Within r2SCAN+rVV10, Ag3InCl7 (Cm) is found to have a band centre from the Fermi level (filled shells, Cl 3p) of -2.80 eV.
hafnium zirconium titanium phosphide (HfZrTi2P2) (I4mm) was studied in r²SCAN, where its elastic constant (C11) equals 250 GPa, its elastic constant (C12) equals 139 GPa, its elastic constant (C13) equals 92.6 GPa, its elastic constant (C33) equals 313 GPa, its elastic constant (C44) equals 93.2 GPa and its elastic constant (C66) equals 142 GPa.
YNi2AsN (Cmcm) was studied in r²SCAN, where its volume equals 13.4 Å³ per atom.
Within r²SCAN, hafnium telluride (HfTe) (I41md) is found to have a density of 10.82 g/cm³, an energy above competing phases of 66 meV/atom, a cohesive energy of 5.06 eV/atom and a states at Fermi level of 0.05 per eV per atom.
Within r²SCAN, scandium zirconium tin carbide (Sc2Zr4Sn3C3) (C2/c) is found to have a resistivity times mean free path along worst axis of 32.4 ×10⁻¹⁶ Ω m².
Within r²SCAN, L21 Fe2TiSn is found to have an interband ε2 (0.5 eV) of 54, an interband ε2 (0.75 eV) of 38, an interband ε2 (1 eV) of 35, an interband ε2 (1.25 eV) of 24, an interband ε2 (1.5 eV) of 20 and an interband ε2 (2 eV) of 15.
Within r2SCAN with HSE06 band edges, antimony incorporated on the tin sublattice in CaSnO3 (calcium stannate) (Pnma) (at the chemical potential limit most favorable to the defect) (remark: further charges may be stable) is found to have a formation energy with Fermi level at valence band top (charge +1) of -3.26 eV and a formation energy with Fermi level at valence band top (charge -1) of 5.42 eV.
Within HSE, In(SeO3)(OH) (P-1) is found to have a theoretical band gap of 5.17 eV.
Within r²SCAN, Co2Rh5Pt2 intermetallic (C2/m) is found to have a magnetisation of 0.74 T and a spin polarisation at Fermi level of -8 %.
Within rVV10, a sheet of Sb2SSeI2 (Pm) (1 layer) is found to have a cleavage energy of 0.28 J/m².
Sr2LaSbO6 (C2/m) was studied in GGA-PBEsol, where its formation energy equals -2.72 eV per atom.
Within r2SCAN+rVV10, Hg6As2IBr2 (P-1) is found to have a states at Fermi level with spin-orbit coupling of 0.14 per eV per atom.
BaPt3In2 intermetallic (P6/mmm) was studied in r²SCAN, where its interband ε2 (0.5 eV) equals 28, its interband ε2 (0.75 eV) equals 38, its interband ε2 (1 eV) equals 47, its interband ε2 (1.25 eV) equals 31, its interband ε2 (1.5 eV) equals 20 and its interband ε2 (2 eV) equals 12.
In2HfI6 (R-3) was studied in r2SCAN+rVV10, where its hole mass (in the ab plane) equals 0.74 m_e and its hole mass (along c) equals 8.3 m_e.
Within r²SCAN, Sc4GaGeN2 (P-6m2) is found to have a formation energy of -1.39 eV per atom.
Within r²SCAN, samarium nickel silicide (SmNi2Si2) (I4/mmm) (remark: 4f levels left out) is found to have a theoretical band gap of 0.00 eV.
Within r2SCAN+rVV10, CuAlS2 (Pmc21) is found to have a theoretical band gap of 2.14 eV. Experimentally, CuAlS2 (I-42d) has a band gap of 3.49 eV (300 K, optical).
Within r²SCAN, CmCu2P2 (P-3m1) is found to have a mean Bader basin volume (Cm) of 18.9 Å³, a mean Bader basin volume (Cu) of 13.0 Å³ and a mean Bader basin volume (P) of 20.5 Å³.
Sc6Co5Ga intermetallic (Immm) was studied in r²SCAN, where its states at the Fermi level per eV per atom of its element (Sc 3d) equals 0.45, its states at the Fermi level per eV per atom of its element (Co 3d) equals 0.21, its states at the Fermi level per eV per atom of its element (Ga 4s) equals 0.016 and its states at the Fermi level per eV per atom of its element (Ga 4p) equals 0.32.
2H-WS2 (P63/mmc) was studied in rev-vdW-DF2, where its lowest optical phonon at the zone centre (negative if imaginary) equals 26.01 cm⁻¹, its mean lattice thermal conductivity at 300 K equals 121.0 W/(m K), its lattice thermal conductivity across the c axis at 300 K equals 179.8 W/(m K), its lattice thermal conductivity along the c axis at 300 K equals 3.309 W/(m K) and its mean lattice thermal conductivity at 300 K with a single isotope of each element equals 166.4 W/(m K). As measured, WS2 (P63/mmc) has a thermal conductivity of 53 W/(m K) (bilayer), a thermal conductivity of 124 W/(m K) (in the basal plane, 295 K) and a thermal conductivity of 2.9 W/(m K) (along c, 295 K, frequency-domain thermoreflectance).
potassium lithium vanadium oxide (K2LiVO4) (C2/m) was studied in r²SCAN, where its bulk over shear modulus equals 2.69, its longitudinal sound speed equals 4.69 km/s, its transverse sound speed equals 2.34 km/s, its mean sound speed equals 2.62 km/s, its Debye temperature equals 316 K and its minimum lattice thermal conductivity equals 0.86 W/(m K).
Within r²SCAN, HfNi4Cu intermetallic (F-43m) is found to have a plasma frequency of 3.94 eV, a rms Fermi velocity of 3.51 ×10⁵ m/s and a resistivity times mean free path of 11.4 ×10⁻¹⁶ Ω m².
Sb4Se3SI4 (Pm) was studied in r2SCAN+rVV10, where its energy above hull equals 2 meV/atom, its cohesive energy equals 2.72 eV/atom, its density equals 5.54 g/cm³ and its formation energy with spin-orbit coupling equals -0.354 eV/atom.
Within r2SCAN+rVV10 with HSE06 band edges, nitrogen incorporated on the arsenic sublattice in zinc-blende indium arsenide (at the chemical potential limit most favorable to the defect) is found to have a formation energy with Fermi level at valence band top (charge 0) of 1.73 eV and a formation energy with Fermi level at valence band top (charge -1) of 3.00 eV.